[an optimally tuned hybrid (PBE-based)] I1 Tl1 (space group Cmcm, No. 63): tuned short-range Fock exchange fraction α = 36.2 %, Wannier spread Ω of the orbital used for tuning = 4.89 Å²
[r2SCAN] NaSr2ScSe4 (space group Cmmm): energy above the lowest-energy combination of other phases = 65 meV per atom
[PET-OMAD] Ir1 Nb1 Sn1 (space group F-43m, No. 216): thermal pressure coefficient at room temperature from a machine-learning potential = 3.03 MPa/K
[r²SCAN with spin-orbit coupling] O3 Po1 Ra1 (space group Pm-3m, No. 221): signed inversion gap at the r2SCAN level (positive if normal, negative if inverted) = -2.26 eV
[a switching path (energies and Berry phases in PBEsol)] Ag1 S3 Sc1 Zn1 (space group R3m, No. 160): intrinsic ferroelectric switching field Esw = 115.2 MV/cm
[PBEsol] Al3 N7 Sc4 (space group R-3m, No. 166), biaxial ε∥ = -2%, (0001) plane: computed band-gap energy = 0.3 eV
[r²SCAN+U] F6 K2 Mn1 (space group P-3m1, No. 164): largest atom-resolved magnetic moment = 2.50 μ_B, magnetization = 0.00 T, lowest energy among non-FM spin configurations, referenced to FM = -1 meV per magnetic atom
[HSE06] Ba2 Mo1 O6 Sr1 (space group Fm-3m, No. 225): computed band-gap energy = 3.5 eV
[r2SCAN] Fe1 Ge4 Mn1 (space group Cm, No. 8): largest atom-resolved magnetic moment = 3.25 μ_B, magnetization = 0.00 T, Fermi-level spin polarization magnitude = 0.0 %, lowest energy among non-FM spin configurations, referenced to FM = -82.1 meV per magnetic atom
[PBEsol] antifluorite Li₂Se: average high-frequency dielectric constant = 4.408, polarization-averaged long-wavelength refractive index = 2.099, birefringence (ne − no) = 0.000
[PBE] B2 CoBe: mass density = 6.47 g/cc, energy above the lowest-energy combination of other phases = -110 meV per atom, cohesive energy (E_coh) = 4.67 eV per atom, Fermi-level density of states = 0.91 per eV per atom [measured: density = 6.307 g/cm³ (X-ray density)]
[r2SCAN] C15 GdPt₂ (remark: the magnetic order is undecided): largest atom-resolved magnetic moment = 7.11 μ_B, magnetization = 1.47 T, Fermi-level spin polarization magnitude = 15 %, lowest energy among non-FM spin configurations, referenced to FM = 1 meV per magnetic atom [measured: saturation moment per atom = 2.26 μB]
[PBEsol] rutile TiO₂ (space group P4₂/mnm, No. 136): average high-frequency dielectric constant = 7.957, polarization-averaged long-wavelength refractive index = 2.821 [measured: electronic permittivity = 7.3 (rutile, square of refractive index), refractive index = 2.9 (rutile, larger of the two principal indices)]
[r2SCAN] Hf10 Li2 Mg5 N16 (space group R-3m, No. 166): formation energy = -1.7 eV per atom
[r²SCAN+rVV10] alpha-AlF3 (space group R-3c): mass density = 3.36 g/cc, energy above the lowest-energy combination of other phases = -3855 meV per atom, cohesive energy (E_coh) = 5.50 eV per atom [measured: density = 3.07 g/cm³ (288 to 298 K), cohesive energy = 2067.5 kJ/mol (298 K, enthalpy of atomisation at 298.15 K)]
[HSEsol] Bi2 Fe1 O6 Sc1 (space group R3, No. 146), under uniaxial strain of +0.75% in the [0001] direction (remark: not the ground state): computed band-gap energy = 3.4 eV
[r2SCAN] Rb2MnBr4 (space group I4/mmm): mass density = 3.73 g/cc, energy above the lowest-energy combination of other phases = 4 meV per atom, cohesive energy (E_coh) = 3.12 eV per atom
[r2SCAN] Ba1 Li1 Sn3 (space group Pnma, No. 62): net magnetic moment μ = 0.0 Bohr magnetons per atom
[GW (G0W0@PBE)] Ga1 P1: computed Eg (direct) = 2.792 eV [measured: smallest direct gap = 2.78 eV (298 K, at zone centre)]
[LDA] Na3 O4 P1 (space group Pmn2₁, No. 31), compare: structure: computed Kohn–Sham gap in the local-density approximation (LDA) = 4.06 eV
[r²SCAN+rVV10] K4O(O2) (space group C2/m): mass density = 2.46 g/cc, energy above the lowest-energy combination of other phases = 9 meV per atom, cohesive energy (E_coh) = 2.96 eV per atom
[r2SCAN] F6 Lu1 Rh1 (space group R-3, No. 148): atomic volume = 14 A^3/atom
[r²SCAN with spin-orbit coupling] BaZrSe3 (space group R-3): r²SCAN spin-splitting energy ΔE at the VBM = 0.000 meV, r2SCAN Rashba coefficient αR at the valence band maximum = 0.00 eV Å, CB-edge spin splitting Δc from r2SCAN = 0.000 meV, Rashba parameter at the conduction band minimum (r2SCAN) = 0.00 eV Å, r2SCAN VBM valley splitting = 0.000 meV
[PET-OMAD-S (machine-learned potential)] rhombohedral LaAlO3 (space group R-3c), at 4.5 GPa: average lattice thermal conductivity at room temperature = 7.006 W/(m K), κL (⊥ c, 300 K) = 6.712 W/(m K), lattice thermal conductivity in the c direction at room temperature = 7.594 W/(m K), average lattice thermal conductivity of the isotopically pure crystal at room temperature = 7.012 W/(m K) [measured: LaAlO3 (R-3c) at ambient pressure: thermal conductivity = 11.5 W/(m K) (295 K, dc heated bar), thermal conductivity = 9 W/(m K) (295 K), thermal conductivity = 0.32 W/(cm K) (single crystal, substrate at superconducting YBCO bolometer operating temperature)]